DFT results

We ran SevenNet-l3i5 (machine-learned potential) on Zn4Al3 in P63/m and found that its ΔH_f is 0.0 eV/atom. We ran WC on the (1 1 0) face of AlNZr3 in Cmcm (12.8 Å film) and found that its WF is 2.7 eV. We ran DFT (r2SCAN) on Al3InZr12 in P4/mmm and found that its ω_p (E ∥ a) is 3.5 eV and its plasma energy along the c axis is 3.3 eV. We ran DFT (r2SCAN) on W_{Y} in a-Y2O3 (mean over sites, Fermi level at the valence band's top, against bcc W and hcp Y) (remark: the same calculation in HSE06 failed its lab check; a learned potential made the glass) and found that its defect formation enthalpy in charge state +3 is -1.01 eV, its defect formation enthalpy in charge state +2 is 1.11 eV, its defect formation enthalpy in charge state +1 is 3.75 eV, its defect formation enthalpy in charge state 0 is 6.64 eV and its defect formation enthalpy in charge state -1 is 10.13 eV. We ran r2SCAN+rVV10+SOC on CaI6MgTl2 in Pm and found that its volume is 39 A^3/atom. We ran DFT (PBEsol) on cubic CaSiO3 perovskite in Pm-3m (at 9 GPa) and found that its calculated band-gap energy is 4.4 eV. When ScPd5Pt6 in Immm is calculated with DFT (r2SCAN), the unscreened intraband plasma energy is 4.24 eV, the lowest bare plasma energy over all polarisations is 3.93 eV, the −ε′/ε″ (633 nm) is 0.81, the fraction of incident sunlight absorbed by an opaque specimen is 27 %, the fraction of daylight transmitted by a 10-nm-thick film is 21 % and the width of the hyperbolic region is 0.00 eV. When PoRb3Se3Ta in R3m is calculated with r2SCAN+rVV10 shifted to the HSE06 gap, the E_onset (direct absorption, α = 1/μm) is 2.77 eV, the calculated onset–gap separation (E_onset − E_gap) is 0.00 eV, the E_onset (direct absorption, α = 10/μm) is 2.94 eV, the direct optical absorption coefficient α at λ = 589 nm is 0.00 per μm and the maximum theoretical PV efficiency for a 0.5-micrometer-thick absorber (direct absorption only) is 7.5 %. When ZrTi2O3 in P-62m is calculated with r2SCAN+U, the density is 5.71 g/cm³ and the total density of states (TDOS) at E_F is 0.031 per eV per atom. When Al5P3Se3 in Pmm2 (at 600 K) is calculated with DFT (r2SCAN), the 50% thermal conductivity accumulation frequency at 100 nm grain size is 90 cm-1 and the 90% thermal conductivity accumulation frequency at 100 nm grain size is 197 cm-1. We ran r2SCAN + SOC on InSbSe in Cm and found that its valence-band spin-splitting energy is 32 meV and its spin splitting of the conduction band is 99 meV. When C2Ta3 in P-3m1 is calculated with DFT (r2SCAN), the DOS at E_F with SOC is 0.49 per eV per atom and the SOC-corrected cohesive energy is 8.17 eV/atom. We ran hybrid DFT (HSE06) on Br2ClCrIn in P4/mmm and found that its magnitude of the largest Cr magnetic moment within atomic spheres is 3.52 μ_B. When Fe5Ge3Mn in P-31m is calculated with DFT (r2SCAN), the electric field gradient V_zz at Ge is 4.59 ×10²¹ V/m², the asymmetry parameter η of the Ge EFG tensor is 0.69, the unsigned quadrupole coupling constant (QCC) of Ge is 21.7 MHz and the highest NQR transition frequency for Ge is 3.48 MHz. When NaCeCu2F8 in I422 is calculated with r2SCAN+U, the electron effective mass is 7.50 m_e. When CaCuSi in P6_3/mmc is calculated with DFT (r2SCAN), the width of the hyperbolic region is 0.24 eV and the interband ε_2 averaged over 800–2500 nm is 16. We ran DFT (r2SCAN) on MnRb3S6Sc2 in C2/m and found that its energy above the ground-state hull is 58 meV atom⁻¹, its E_coh is 4.27 eV/atom and its density is 3.45 g/cm³. When As2HKO6 in P2_1/c is calculated with DFT (r2SCAN), the Fröhlich coupling constant α for electrons is 2.50, the electron polaron binding energy is 159 meV, the m*_pol (electron) is 0.90 m_e and the average LO phonon energy is 61 meV. When Au7Cu3 in P4/mmm (gap: HSE06, wavelength: 205, period: 100, width: 30, height: 150) is calculated with Meep, on PBEsol, the wire-grid ER (205 nm) is 20.4 dB and the wire-grid pass-axis transmission (205 nm) is 31 %. We ran DFT (r2SCAN) on K3NaO6Pb2 in C2/m and found that its shortest Pb–O distance is 2.23 Å, its shortest Na–O distance is 2.42 Å and its shortest K–O distance is 2.61 Å. We ran r2SCAN+U on double perovskite CoMnNd2O6 (remark: 4f moments left out) and found that its maximum atomic magnetic moment μ_max is 2.76 μ_B, its magnetization is 0.60 T and its E(lowest non-FM order) − E(FM) is 22 meV per magnetic atom. We ran r2SCAN+D3(BJ) on Vac_{Se}⁰ (site 3 of 4) in In8S3Se4Te in Pm (32-atom cell) and found that its average outward breathing displacement of the defect's nearest neighbours is -0.122 Å and its largest displacement magnitude among host-lattice atoms is 0.557 Å. We ran r2SCAN+rVV10 on amorphous hafnium niobium aluminum oxide (Nb/(Hf+Nb+Al) = 0.23, Al/(Hf+Nb+Al) = 0.18) (remark: a learned potential made the glass; this method failed its lab check; its conductivities tend to be low) and found that its κ_AF at 300 K is 0.853 W m⁻¹ K⁻¹ and its α(300 K) is 0.337 mm²/s. When marcasite-type As2Ru in Pnnm is calculated with r2SCAN + SOC (remark: The undoped crystal's own electrons and holes change the coefficient by 10 μV/K or more up to 10¹⁸ per cm³ at 600 K and up to 10²⁰ at 900 K, and the second set's often at heavier doping and lower temperature too. Those values hang on the gap, and on giving electrons and holes the same relaxation time. r2SCAN usually makes a gap too narrow. HSE06 gives these bands a gap of 0.97 eV), the c-axis electrical conductivity per relaxation time σ/τ of the undoped material at 300 K is 5.1e-05 ×10¹⁸ per Ω m s, the c-axis electrical conductivity per relaxation time σ/τ of the undoped material at 600 K is 0.046 ×10¹⁸ per Ω m s and the c-axis electrical conductivity per relaxation time σ/τ of the undoped material at 900 K is 0.62 ×10¹⁸ per Ω m s. We ran r2SCAN0 on cubic La2O3 in Ia-3 and found that its ΔH_f is -3.7 eV/atom. Experimentally, La2O3 (A-type, P-3m1) has a formation enthalpy of -1793.7 kJ/mol, or -3.7181 eV/atom (298 K). We ran hybrid DFT (HSE06) on Mg3O8Si2Sn in C2/m (-2% biaxial strain in the (100) plane) and found that its calculated band-gap energy is 3.1 eV. We ran DFT (r2SCAN) on Ga2Pt4Y3 in C2/m and found that its width of the hyperbolic region is 0.00 eV and its interband ε_2 averaged over 800–2500 nm is 40. When MgPd2Te in P4/mmm is calculated with DFT (r2SCAN), the (ρλ)_max (worst transport axis) is 14.3 ×10⁻¹⁶ Ω m². When Li2ZnSnS4 in Pc is calculated with hybrid DFT (HSE06), the calculated smallest direct band-gap energy E_g,dir is 3.38 eV. When it is measured, the band gap is 2.87 eV (powder, diffuse reflectance). When CaCu2Ge2 in I4/mmm is calculated with DFT (r2SCAN), the n(Cu 3d) per atom summed over filled states is 9.7, the centre of gravity of the occupied Cu 3d states with respect to the Fermi energy is -3.35 eV, the n(Ge 4s) per atom summed over filled states is 1.5, the centre of gravity of the occupied Ge 4s states with respect to the Fermi energy is -8.88 eV, the n(Ge 4p) per atom summed over filled states is 3.5 and the centre of gravity of the occupied Ge 4p states with respect to the Fermi energy is -3.06 eV. When CrF3 in Pnma is calculated with r2SCAN+U, the B/G is 0.98, the longitudinal sound velocity is 5.30 km s⁻¹, the speed of sound (transverse waves) is 3.48 km s⁻¹, the mean sound velocity v_m is 3.81 km s⁻¹, the Debye temperature θ_D is 496 K and the minimum lattice thermal conductivity is 1.3 W m⁻¹ K⁻¹. We ran r2SCAN+rVV10 on BiRbTe2 in R-3m and found that its ΔH_f is -0.7 eV/atom.